DFT results

Q: What does HSE06 with spin-orbit coupling where it matters, at 300 K give for triclinic SrAs₂S₄ in P1?
A: The HSE06 hole DOS mass is 2.39 mₑ and the density of states effective mass for electrons m_de with the HSE06 hybrid functional is 0.87 mₑ.

Task: estimate the PET-OMat-S (machine-learned potential) result for rhombohedral AuBiTe₂ in R3̄m.
Answer: V/N 40.7 A^3/atom

Q: What does r2SCAN give for tetragonal MgCa₄Ba in P4/mmm?
A: The interband contribution to ε_2 at 0.5 eV is 54, the interband contribution to ε_2 at 0.75 eV is 41, the interband contribution to ε_2 at 1 eV is 26, the interband contribution to ε_2 at 1.25 eV is 18, the interband contribution to ε_2 at 1.5 eV is 11 and the interband contribution to ε_2 at 2 eV is 5.7.

Q: What does HSE06+D3(BJ) give for triclinic PtS₂Cl₆ in P1̄ (at 2 GPa)?
A: The theoretical minimum vertical band gap is 3.078 eV.

Task: estimate the r²SCAN+rVV10 result for hexagonal AgGeSb₂ in P6₃/mmc.
Answer: magnetic moment per atom 0.00 μB per atom

Q: What does SevenNet-l3i5 (machine-learned potential) give for monoclinic Bi₃Al₂Ga₃Sb₂ in C2 ((001)-plane biaxial strain: +2.4%)?
A: The lowest optical phonon frequency at Γ (imaginary shown as negative) is 48.27 cm-1.

Q: What does PET-MAD-S 1.6 (machine-learned potential) give for Rb2Mg2PBi in P4mm?
A: The lowest optical phonon frequency at Γ (imaginary shown as negative) is 60.95 cm-1, the direction-averaged lattice contribution to the thermal conductivity at room temperature is 2.498 W m-1 K-1, the phonon thermal conductivity κ_ph in the plane normal to c at room temperature is 3.245 W m-1 K-1, the lattice thermal conductivity κ_L along c at room temperature is 1.004 W m-1 K-1 and the direction-averaged lattice contribution to the thermal conductivity at room temperature with every element isotopically pure is 2.525 W m-1 K-1.

Q: What does r²SCAN with HSE06 band edges give for nickel incorporated on the zinc sublattice (Ni_Zn) in brannerite-type zinc metavanadate (under the most favorable growth conditions for the defect)?
A: The E_f(q = +1, E_F = E_VBM) is -0.94 eV, the E_f(q = 0, E_F = E_VBM) is 0.12 eV and the E_f(q = -1, E_F = E_VBM) is 3.33 eV.

Q: What does r2SCAN give for γ-LiFeO2 in I41/amd?
A: The G-modulus is 83 GPa and the modulus of elasticity is 208 GPa.

Q: What does r2SCAN give for the monoclinic Os₂La₃O₁₀ (111) surface in C2/m (a half layer of O termination above O, O, La, OsO, O and O, from the bulk band edges)?
A: The valence band maximum below the vacuum level is 5.18 eV.

Task: estimate the HSE06 result for a neutral arsenic antisite on the gallium site (AsGa) (next to 1 N) in monoclinic Ga₃B₅N₄As₄ in Cm (32-atom supercell, elemental reference states) (remark: doubtful: it includes the strain energy of another functional's geometry).
Answer: formation energy 0.75 eV

Q: What does r²SCAN+SOC give for conduction electrons in orthorhombic ScBi₃O₇ in C222₁ (remark: The undoped crystal's own electrons and holes change the coefficient by 10 μV/K or more up to 10²⁰ per cm³ at 300 K, up to 10²¹ at 600 K and up to 10²¹ at 900 K, and the second set's often at heavier doping and lower temperature too. Those values hang on the overlap, and on giving electrons and holes the same relaxation time. r2SCAN can close a real gap. HSE06 gives these bands a gap of 0.12 eV)?
A: The (PF/τ)_max (300 K) is 9.0 ×10¹⁰ W/(m K² s), the (PF/τ)_max (600 K) is 12 ×10¹⁰ W/(m K² s) and the (PF/τ)_max (900 K) is 7.6 ×10¹⁰ W/(m K² s).

Task: estimate the r²SCAN+SOC result for conduction electrons in orthorhombic Na₂CrO₄ (sodium chromate(VI)) in Cmcm.
Answer: thermopower at 900 K for a doping level of 1e+18 cm⁻³ -848 μV/K, thermopower at 900 K for a doping level of 1e+19 cm⁻³ -649 μV/K, thermopower at 900 K for a doping level of 1e+20 cm⁻³ -451 μV/K and thermopower at 900 K for a doping level of 1e+21 cm⁻³ -254 μV/K

Q: What does r2SCAN give for tetragonal In₈NiY₂ in P4/mmm?
A: The zz component of the Ni electric-field-gradient tensor in its principal axis system is -0.98 ×10²¹ V/m², the asymmetry parameter η of the Ni EFG tensor is 0.00, the magnitude of C_Q(Ni) is 3.85 MHz and the highest ν_NQR(Ni) is 1.92 MHz.

Task: estimate the r2SCAN result for stannite-type AZTS.
Answer: r2SCAN electronic dielectric constant 6.90

Q: What does r²SCAN+rVV10 give for Ca6Zn2In in P-62m?
A: The second-largest principal plasma energy ħω_p as a fraction of the largest is 0.49, the fraction of incident solar radiation absorbed by a flat surface is 36 %, the daylight transmittance at a film thickness of 10 nm is 40 %, the localized surface plasmon resonance quality factor −ε_1/ε_2 at 633 nm is 0.74, the reflectivity at 633 nm is 61 % and the ΔR between polarizations at 633 nm is 24 points.

Q: What does r²SCAN shifted to the HSE06 gap give for tetragonal Li₂KAsO₄ in I4̄2m?
A: The refractive index in the long-wavelength limit is 1.64, the optical permittivity ε_opt is 2.68, the RI at 589 nm is 1.65, the birefringence in the long-wavelength limit is 0.013, the birefringence at 589 nm is 0.015 and the Abbe number (ν_d) is 59.

Task: estimate the PBEsol+DMFT result for cubic SnCr in P2₁3 (in the unit cell of CrGe).
Answer: maximum dynamically screened moment of a d shell in the paramagnetic state 0.816 μ_B, largest instantaneous d-electron local moment 2.113 μ_B and m*/m_band 1.888

Q: What does r2SCAN give for tetragonal AuCu₃Mg₄ in P4/mmm?
A: The 450 nm reflectance is 81 %, the 550 nm reflectance is 82 %, the 633 nm reflectance is 79 % and the 650 nm reflectance is 79 %.

Q: What does r2SCAN give for trigonal Be₂Co₃Si in P3̄m1?
A: The V/N is 9.1 A^3/atom.

Q: What does r²SCAN+rVV10 give for tetragonal La₂BaSe₄ in I4̄2d (evaluated at temperature T = 600 K)?
A: The phonon frequency at which cumulative κ_lat reaches 50% of the total is 43 cm-1 and the phonon frequency at which cumulative κ_lat reaches 90% of the total is 124 cm-1.

Q: What does r2SCAN give for Cu3Au-type SnNi₃ (uniaxially strained by -1.2% along [001])?
A: The theoretical bandgap energy is 0.00 eV.
In experiments on unstrained SnNi3 (P63/mmc), the band gap is 0 eV (a metal, no gap).

Task: estimate the r²SCAN+U shifted to the HSE06 gap result for monoclinic FeZnCuLaO₆ in Pc.
Answer: theoretical absorption edge offset above E_g 0.02 eV, lowest photon energy with direct absorption coefficient α_dir ≥ 10 μm⁻¹ 1.70 eV, optical absorption coefficient for vertical transitions at a wavelength of 589 nm 42 per μm and ideal PCE at 0.5 μm absorber thickness (direct transitions only) 32.2 %

Q: What does r²SCAN+SOC give for p-type carriers in orthorhombic perovskite neodymium scandium oxide?
A: The (PF/τ)_max (300 K) is 18 ×10¹⁰ W/(m K² s), the (PF/τ)_max (600 K) is 29 ×10¹⁰ W/(m K² s) and the (PF/τ)_max (900 K) is 30 ×10¹⁰ W/(m K² s).

Task: estimate the r2SCAN result for Be4TiN4 in P2/c.
Answer: magnetic moment per atom 0.00 μB per atom

Q: What does r²SCAN+U give for orthorhombic PdNiMgO₄ in Imma (evaluated at temperature T = 300 K)?
A: The wavenumber below which modes carry 50% of the heat in a polycrystal with 100 nm grains is 105 cm-1 and the wavenumber below which modes carry 90% of the heat in a polycrystal with 100 nm grains is 251 cm-1.

Q: What does r2SCAN give for hexagonal NiPrP in P6₃/mmc?
A: The G-modulus is 55.8 GPa, the modulus of elasticity is 145 GPa, the Poisson's ratio is 0.30, the ρ is 6.84 g/cm3, the bulk modulus (K) is 118 GPa and the A_U is 0.18.

Q: What does r²SCAN with HSE06 band edges give for C on P's site in BaP10 in Cmc21 (site 4a at 0 0.45 0.94)?
A: The zero-phonon line (ZPL) for electron capture at q = 0 is 1.26 eV, the lattice relaxation energy for electron capture by the 0 charge state is 0.32 eV, the mean phonon energy E_ph for capture of an electron by the 0 charge state is 50 meV, the lower-bound Huang-Rhys factor for capture of an electron by the defect with charge 0 is 6.4, the classical barrier height E_b for radiationless electron capture at defect charge 0 is 0.68 eV and the PL band maximum ħω_max for radiative capture of a CBM electron in charge state 0 is 0.94 eV.

Q: What does r²SCANh give for half-Heusler IrNbGe?
A: The theoretical minimum vertical band gap is 2.049 eV.

Q: What does r2SCAN give for orthorhombic Pt₂Rh₃Y₈ in Cmmm?
A: The σ_abs/V for a small spherical nanoparticle in water at λ = 400–700 nm is 25 μm²/μm³ and the σ_abs/V for a small spherical nanoparticle in water at λ = 700–1350 nm is 6.8 μm²/μm³.

Task: estimate the r²SCAN+SOC result for orthorhombic GaAu₃La₄ in Pmm2.
Answer: formation energy from the elements -0.84 eV atom⁻¹

Task: estimate the r2SCAN result for Ru3Si in P4/mmm.
Answer: V/N 13.0 A^3/atom